The ionization energy is 8.34 eV for palladium (Pd), 8.44 eV for osmium (Os), 10.45 eV for iodine (I) and 7.64 eV for nickel (Ni).